Computed values

monoclinic ordered BiI<sub>0.5</sub>Br<sub>0.5</sub> [C2/m] / HSE06 hybrid DFT / calculated E<sub>g</sub> 1.05 eV [observed: BiI0.5Br0.5 (alloy, C2/m): band gap 0.1 eV (77 K, laser ARPES on cleaved)]
YPO4 [P6422] / HSE06 hybrid DFT / calculated E<sub>g</sub> 7.26 eV [observed: YPO4 (I41/amd): optical gap 8.55 eV (powder, 7 K, exciton peak in VUV luminescence excitation spectrum)]
cubic LiBi<sub>2</sub> [Fm-3m] / r²SCAN+rVV10 / calculated E<sub>g</sub> 0.00 eV
cubic SrF2 [Fm-3m] / DFT (PBE) / calculated E<sub>g</sub> 6.75 eV
ferroelectric monobasic potassium phosphate / HSE06 hybrid DFT / calculated E<sub>g</sub> 7.43 eV [observed: KH2PO4 (I-42d): band gap 7.0 eV (298 K)]
orthorhombic stannous selenide [Pnma], 2D sheet, 1-layer / WC (remark: doubtful: the k-points may have missed a band edge, or a crossing of bands) / calculated E<sub>g</sub> 0.94 eV [observed: SnSe (alpha phase, Pnma): band gap 1.4 eV (few layers, film, 6 layers, 4.2 K, scanning tunneling spectroscopy)]
NaNiF3 [Pm-3m] / HSE06 hybrid DFT / calculated E<sub>g</sub> 5.94 eV
monoclinic NbIBr<sub>3</sub> [C2/m] / HSE06 hybrid DFT / calculated E<sub>g</sub> 0.49 eV
monoclinic Ca<sub>2</sub>Si<sub>5</sub>N<sub>8</sub> [Cc] / HSE06 hybrid DFT / calculated E<sub>g</sub> 4.67 eV [observed: optical gap 4.44 eV (monoclinic)]
cubic CsAu (caesium auride) [Pm-3m] / QSGW / calculated E<sub>g</sub> 2.74 eV [observed: optical gap 2.6 eV (optical absorption)]
HfZrSi2O8 [C222] / r2SCAN meta-GGA / calculated E<sub>g</sub> 4.11 eV
antifluorite K2Se [Fm-3m] / HSE06 hybrid DFT / calculated E<sub>g</sub> 3.12 eV
rhombohedral holmium oxide fluoride / r2SCAN meta-GGA (remark: 4f levels left out) / calculated E<sub>g</sub> 5.64 eV
CsLiF2 [I-42d] / HSE06 hybrid DFT / calculated E<sub>g</sub> 8.74 eV
rhombohedral ZrAl<sub>4</sub>C<sub>4</sub> [R3m] / r2SCAN meta-GGA / calculated E<sub>g</sub> 0.00 eV
orthorhombic CdGeSeBr<sub>2</sub> [Cmc2<sub>1</sub>] / r²SCAN+rVV10 / calculated E<sub>g</sub> 2.21 eV
InThI [P4/nmm] / r²SCAN+rVV10 / calculated E<sub>g</sub> 0.00 eV
cubic RbMnCl<sub>3</sub> (rubidium trichloromanganate) [Pm-3m] / HSE06 hybrid DFT / calculated E<sub>g</sub> 5.44 eV
rhombohedral YAgS<sub>2</sub> [R-3m], start: r²SCAN / GW (G₀W₀@r²SCAN) / calculated E<sub>g</sub> 3.29 eV
1T-hafnium(IV) sulfide [P-3m1] / DD-RSH-CAM with spin-orbit coupling / calculated E<sub>g</sub> 2.07 eV [observed: band gap 2.0 eV (1T layered)]
monoclinic InGaAlN<sub>3</sub> [Cm], uniaxially strained by -1.2% along [100] / DFT-LDA / calculated E<sub>g</sub> 1.31 eV
monoclinic Zr<sub>2</sub>TiPdSi<sub>4</sub> [Pm], biaxially strained by +1.2% in the (010) plane / DFT (PBEsol) / calculated E<sub>g</sub> 0.00 eV
triclinic MgH<sub>5</sub>AsO<sub>6</sub> [P1] / r²SCAN+rVV10 / calculated E<sub>g</sub> 4.46 eV
monoclinic AuIn<sub>4</sub> [C2/m], uniaxially strained by +0.8% along [010] / DFT (PBEsol) / calculated E<sub>g</sub> 0.00 eV
rhombohedral KScS<sub>2</sub> [R-3m] / HSE06 hybrid DFT / calculated E<sub>g</sub> 2.82 eV
trigonal CaMg<sub>2</sub>Sb<sub>2</sub> [P-3m1] / WC / calculated E<sub>g</sub> 0.71 eV
tetragonal PrFe<sub>3</sub>CoSi<sub>4</sub> [I4/mmm] / r2SCAN meta-GGA (remark: 4f levels left out) / calculated E<sub>g</sub> 0.00 eV
orthorhombic La<sub>2</sub>SiO<sub>4</sub>Se [Pbcm] / HSE06 hybrid DFT / calculated E<sub>g</sub> 3.75 eV
trigonal Ca<sub>5</sub>Ge<sub>5</sub>H<sub>2</sub>Br<sub>14</sub> [P3m1] / vdW-DF-cx / calculated E<sub>g</sub> 0.19 eV
ZrP2O7 [R-3] / HSE06 hybrid DFT / calculated E<sub>g</sub> 6.58 eV
Mo5Te7Se3 [R3m] / HSE06 hybrid DFT / calculated E<sub>g</sub> 0.23 eV
tetragonal TlNi<sub>2</sub>Se<sub>2</sub> [I4/mmm] / r2SCAN meta-GGA / calculated E<sub>g</sub> 0.00 eV [observed: band gap 0 eV (metallic, no gap)]